1. Ta3VP4 (space group Pmm2, No. 25): DFT-PBEsol cell volume per atom 15 Å³/atom
2. NbPd2 (space group Immm, No. 71), under 3 GPa: DFT (LDA) DOS near EF (about ±0.2 eV) 0.616 states/eV per atom, ⟨vF⟩ 5.516 10⁵ m/s
3. amorphous AlHfO (atomic ratio Al:Hf:O = 25:12.5:62.5), Ca_Hf, mean value for the sites sampled: hybrid DFT (HSE06) (remark: this method missed its lab check; a learned potential made the glass; only 2 of 6 sites gave a value) vertical trap level above the valence band edge for q = -2 → -1 0.30 eV, vertical (Franck–Condon) -2 → -1 transition level below the CBM 5.34 eV
4. MnO2 (space group P4_2/m, No. 84): r2SCAN+U mean vibrational wavenumber of the Mn sublattice 341 1/cm, mean vibrational wavenumber of the O sublattice 501 1/cm
5. C4H2Cl2N2S (space group P2_1/c, No. 14): r2SCAN+rVV10 S-site Vzz 26.6 ×10²¹ V/m², S quadrupolar asymmetry parameter ηQ 0.93, modulus of the sulfur nuclear quadrupole coupling e²Qq/h 44.6 MHz, max. NQR freq. (S) 25.3 MHz
6. Ca3PbCu4As4F4 (space group I4mm, No. 107): r2SCAN+SOC DOS near EF (about ±0.4 eV) 0.380 states/eV per atom
7. HfVF6 (space group C2/m, No. 12): r2SCAN+U E above hull 0.0 meV atom⁻¹, mass per unit volume 4.33 g/cm³, formation energy per atom including spin-orbit coupling -3.681 eV/atom
8. K6HBr3Cl2 (space group C2/m, No. 12): r2SCAN+rVV10 hole effective mass at 14° from the c* axis 14 m_0, hole effective mass along b 41 m_0, hole effective mass mh* at 14° from [100] 45 m_0
9. RbCuZrS3 (space group Cmcm, No. 63), r2SCAN-optimized structure: mBJ calculated electronic band gap 0.9 eV; vs measured: band gap 1.44 eV (diffuse reflectance)
10. CaMgCu2Si2 (space group P-3m1, No. 164): DFT (r2SCAN) average partial charge on calcium by Bader partitioning 1.39 e, average partial charge on magnesium by Bader partitioning 1.63 e, average partial charge on copper by Bader partitioning -0.64 e, average partial charge on silicon by Bader partitioning -0.87 e
11. Cu2ZrTe2Se(20-1) surface (space group C2/m, No. 12), outermost layer Se, subsurface Te: DFT (r2SCAN) outward displacement of the outermost Se atoms relative to the slab centre -0.04 Å
12. Sc2Ni (space group P-62m): DFT (r2SCAN) Sc–Ni nearest-neighbor distance 2.46 Å
13. V4Ru3Pt2 (space group C2/m, No. 12): DFT (r2SCAN) free-carrier plasma frequency 3.91 eV, rms electron group velocity at EF 3.36 ×10⁵ m/s, product of electrical resistivity ρ and carrier mean free path λ 11.8 ×10⁻¹⁶ Ω m², minimum unscreened plasma frequency 3.56 eV, maximum Drude plasma frequency 4.36 eV, product of bulk resistivity and mean free path (ρ0λ) along the optimal axis 9.53 ×10⁻¹⁶ Ω m²
14. Y2Zn3Al (space group Fmmm, No. 69): DFT (r2SCAN) cell volume per atom 20 Å³/atom
15. Sr4ZrTi3O12 (space group Pmmm, No. 47), hole carriers: r2SCAN with spin–orbit coupling thermoelectric power at 900 K and a carrier density of 1e+18 cm⁻³ 835 μV/K, thermoelectric power at 900 K and a carrier density of 1e+19 cm⁻³ 637 μV/K, thermoelectric power at 900 K and a carrier density of 1e+20 cm⁻³ 438 μV/K, thermoelectric power at 900 K and a carrier density of 1e+21 cm⁻³ 242 μV/K
16. InGa3N4 (space group P3m1, No. 156), conduction electrons: r2SCAN with spin–orbit coupling thermoelectric power at 600 K and a carrier density of 1e+18 cm⁻³ -337 μV/K, thermoelectric power at 600 K and a carrier density of 1e+19 cm⁻³ -157 μV/K, thermoelectric power at 600 K and a carrier density of 1e+20 cm⁻³ -50 μV/K
17. Sr8Mg2Ag (space group C2/m, No. 12): DFT (r2SCAN) K0 16 GPa
18. SrMn2P2 (space group I4/mmm, No. 139): r2SCAN and HSE06 frequency of the strongest IR mode 293 1/cm, integrated intensity of the strongest infrared absorption band 1056 km/mol, summed IR intensity ΣI_IR 1642 km/mol, highest polar LO phonon frequency 337 1/cm
19. FeCoPd2 (space group Pmmm, No. 47): EAM (force field) K0 186 GPa
20. MgSnFeF6 (space group C2, No. 5), O_i×, 27-atom supercell, referenced to the pure elements: r2SCAN+rVV10 (remark: doubtful: it includes the strain energy of another functional's geometry) ΔEf -2.1 eV
21. Ni2InTaO6 (space group R3, No. 146), Se_O (site 1 of 2), site fraction 1/24: DFT (r2SCAN) net μ_spin per cell 0.000 μ_B, largest single-site spin moment (m_max) 1.645 μ_B
22. Ag2ZnSiSeTe3 (space group Cm): DFT-PBEsol mass per unit volume 5.793 g/cm³, mean distance to the closest neighbouring atom 2.500 Å, a-axis lattice constant 8.339 Å, lattice constant b 8.468 Å, c-axis length 7.493 Å, β (conventional cell) 123.4 °
23. Sn5O6 (space group P2_1/c, No. 14), O(1s) photoemission peak: hybrid DFT (HSE06) EB measured from E_VBM 528.47 eV
24. Mg4PdGa3 (space group Pmm2): DFT (r2SCAN) density of states at the Fermi level 0.30 per eV per atom
25. CsPmCdTe3 (space group Cmcm): r2SCAN+rVV10 conduction-band effective mass 0.58 m_0
26. amorphous Sn64In17Si10W9 oxide: r2SCAN+rVV10 (remark: a learned potential made the glass) electronic contribution to the dielectric constant 4.14, relative permittivity εr (static) 15.1
27. K3CuS2 (space group R-3c, No. 167): r2SCAN+rVV10 electron occupation of the 3p subshell per potassium atom 6.0, centre of gravity of the occupied K 3p states with respect to the top of the valence band -13.54 eV, electron occupation of the 3d subshell per copper atom 9.8, centre of gravity of the occupied Cu 3d states with respect to the top of the valence band -1.39 eV, electron occupation of the 3p subshell per sulfur atom 5.3, centre of gravity of the occupied S 3p states with respect to the top of the valence band -1.51 eV
28. CaNi6Cu6 (space group Immm): DFT (r2SCAN) real permittivity ε′ at 633 nm -6.3, optical dielectric constant (imaginary part, 633 nm) 18
29. Cd3Zn3SeSTe4 (space group P1), 2 + 2 superlattice: DFT (r2SCAN) ΔEf -0.6 eV/atom
30. AgP3O9 (space group C222_1, No. 20): DFT (r2SCAN) average partial charge on silver by Bader partitioning 1.42 e, average partial charge on phosphorus by Bader partitioning 3.87 e, average partial charge on oxygen by Bader partitioning -1.45 e
31. CsCuS6 (space group P-1, No. 2): BEEF-vdW calculated Eg (direct) 1.29 eV; vs measured: band gap 2.2 eV
32. FeV2S6 (space group C2/m, No. 12): MS-PBEl (remark: doubtful) DOS near EF (about ±0.2 eV) 0.314 states/eV per atom